| compound | space group | system | method | result | experiment |
|---|---|---|---|---|---|
| C54 TiSi2 | Fddd | - | r²SCAN+DMFT at 600 K with a fixed double counting, paramagnetic | paramagnet's gap by DMFT 0.0 eV; mass enhancement by DMFT 1.10; electronic heat capacity coefficient γ by DMFT, per formula unit 2.6 mJ/(mol K²); largest instantaneous local moment along one axis by DMFT 1.63 μB; paramagnet's largest lasting local moment along one axis by DMFT 0.03 μB | band gap = 0 eV (face-centred orthorhombic, a metal, no gap), Sommerfeld coefficient = 3.36 mJ/(mol K²) (from 1.6 to 22 K, from the heat capacity, on a single crystal) |
| CoSe₂ | P-3m1 | double counting: fixed, kelvin: 600 | PBEsol+DMFT at 600 K with a fixed double counting, paramagnetic | paramagnet's gap by DMFT 0.0 eV; mass enhancement by DMFT 1.20; electronic heat capacity coefficient γ by DMFT, per formula unit 4.7 mJ/(mol K²); paramagnet's largest lasting local moment along one axis by DMFT 0.10 μB; largest instantaneous local moment along one axis by DMFT 1.36 μB | CoSe2 (Pa-3): band gap = 0 eV (a metal, no gap); CoSe2 (pyrite, Pa-3): Sommerfeld coefficient = 18 mJ/(mol K²) (single crystal) |